Cd3MgZn2Te6 (space group P31m) by PBEsol -> polycrystalline P-wave velocity 3.401 km/s, transverse acoustic velocity vT in polycrystalline form 1.686 km/s, Debye temperature derived from elastic moduli 177.7 K
rocksalt barium monotelluride, [110] axis strained uniaxially by +0.75% by LDA -> volume 40.7 Å3/atom; vs lab value: unstrained BaTe (Fm-3m): volume 42.62 Å³/atom (diffraction)
hexagonal close-packed osmium by r2SCAN -> DOS within ~0.2 eV of EF 0.573 states/eV per atom, Drude ħω_p (rms average over x, y and z) 8.617 eV, intraband plasma frequency ωp (E ∥ ab) 8.093 eV, intraband plasma energy for polarisation parallel to the c axis 9.579 eV, product of resistivity and electron mean free path, averaged over directions 5.587 10⁻¹⁶ Ω m², ab-plane ρ × λ 6.509 10⁻¹⁶ Ω m²
N3O5F (space group P1) by HSE06 -> calculated minimum vertical gap between the valence and conduction bands 4.09 eV
TmCrO4 (space group I41/amd) by r²SCAN+U -> theoretical specific capacity for lithium insertion 46 mAh/g, average voltage V_ave on Li uptake 2.47 V
PtI2Br2 (space group Cmmm) by rev-vdW-DF2 -> volume 30.5 Å3/atom
lead chloride fluoride (PbClF) (space group Fddd) by HSE06 -> formation energy -1.75 eV atom⁻¹; vs lab value: PbClF (P4/nmm): formation enthalpy -534.7 kJ/mol (298 K)
ordered Cs0.5Rb0.5Au (space group P4/mmm) by r²SCAN+rVV10 -> magnetic moment 0.00 μB per atom
RbCuF4 (space group I4/mcm), double counting: following, kelvin: 600 by PBEsol+DMFT at 600 K -> percentage of magnetic-ion-derived states at the poorer edge of the DMFT gap Eg, reported as 0 if Eg is zero or set by a wide band 37 %
Fe3Co2Ir3 (space group R-3m) by r2SCAN -> ρ 13.71 g/cc, energy above the lowest-energy combination of other phases 59 meV per atom, cohesive energy 5.71 eV atom⁻¹, DOS(EF) 0.58 per eV per atom
AgMnF3 (space group R-3c) by r²SCAN+U -> ρ 5.39 g/cc, energy above the lowest-energy combination of other phases 25 meV per atom
(NO2)ClF4 (space group I4/mcm) by r²SCAN+D4 -> volume 14.0 Å3/atom
lithium nickel dioxide (LiNiO2) (space group C2/c) by r2SCAN -> magnetic moment 0.00 μB per atom
NaBN (space group Pma2) by r²SCAN+rVV10 -> ρ 1.30 g/cc, cohesive energy 4.94 eV atom⁻¹, DOS(EF) 0.154 per eV per atom
Hf3ZrSe8, sheet, +2.25% biaxial strain in its plane by WC -> E_vac − E_VBM 5.77 eV
InSeI (space group Pnma) by HSE06+D3 -> volume 33.0 Å3/atom; vs lab value: InSeI (I41/a): volume 36.45 Å³/atom (diffraction)
Ca4Rh6TlP6 (space group Im-3m) by PBEsol -> average linear CTE at 300 K from full quasi-harmonic PBEsol calculations 12.4 ppm/°C, fraction of the positive thermal expansion canceled by negative-Grüneisen modes at 300 K (PBEsol) 0.0 %
CaMnSb2 (space group Pnma) by r2SCAN -> largest atomic magnetic moment 4.11 Bohr magnetons, magnetization 0.00 T, magnitude of the spin polarisation P at the Fermi energy 0.0 %, ferromagnetic stabilization energy relative to the lowest competing magnetic order -304 meV per magnetic atom
Fe2AlVO6 (space group P1) by r²SCAN+U -> ρ 4.82 g/cc, energy above the lowest-energy combination of other phases 43 meV per atom
zinc selenogallate (ZnGa2Se4) (space group P-42m) by r²SCAN+rVV10 -> electron Fröhlich coupling constant α 0.41, Eb of the large electron polaron 11.8 meV, Fröhlich polaron coupling constant αh of valence-band holes 0.96, Fröhlich polaron binding energy for holes 27.8 meV, mode-averaged longitudinal polar-optical phonon energy 29 meV, static dielectric constant ε0 in the Fröhlich polaron model 10.1
ZnAlPSe (space group Pmn21) by DD-RSH-CAM with spin-orbit coupling -> calculated bandgap difference (lowest direct − fundamental, DD-RSH-CAM) 0.02 eV
1T-PtSe2 (space group P-3m1), sheet, 1 layer by PBE+D3(BJ) -> energy of cleavage 0.65 J m⁻²
ZnBe2N2 (space group P-3m1) by HSE06 -> formation energy -0.67 eV atom⁻¹
beta-cristobalite silicon(IV) oxide (space group I-42d) by PBE0@PBE -> calculated Eg (direct) 8.396 eV; vs lab value: SiO2 (P42/mnm): optical gap 8.75 eV (single crystal, 290 K, optical absorption threshold)
KSrNbTcO6 (space group P4mm) by r2SCAN -> ρ 5.45 g/cc, energy above the lowest-energy combination of other phases 5 meV per atom, cohesive energy 5.85 eV atom⁻¹, DOS(EF) 0.04 per eV per atom
LiNiFe2O4 (space group P1), start: HSE06 by DFT (HSE06) -> energy gap Eg of the HSE06 starting point for one-shot GW 1.04 eV
LuSiS (space group P4/nmm) by r2SCAN -> calculated band gap Eg 0.00 eV
dithallium oxide (Tl2O) (space group R-3m), 2D sheet, 4-layer by SevenNet-l3i5+D3(BJ) (machine-learned potential) -> energy of cleavage 0.41 J m⁻²
Pd2In3Sn (space group C2/m) by r2SCAN -> magnetic moment 0.00 μB per atom
UCoGa5 (space group P4/mmm) by r2SCAN -> ρ 8.93 g/cc, energy above the lowest-energy combination of other phases -30 meV per atom, cohesive energy 3.86 eV atom⁻¹, DOS(EF) 0.46 per eV per atom; vs lab value: density 8.88 g/cm³ (HoGa5Co type, single crystal, X-ray density, X-ray diffraction)
ordered GaP0.5As0.25Sb0.25 (space group P-42m) by LDA -> min. optical phonon freq. at Γ (imag. as negative) 71.07 cm-1
calcium zirconium trioxide (CaZrO3) (space group R3c) by PBEsol -> formation energy -3.37 eV atom⁻¹; vs lab value: CaZrO3 (Pnma): formation enthalpy -1766.9 kJ/mol (298 K)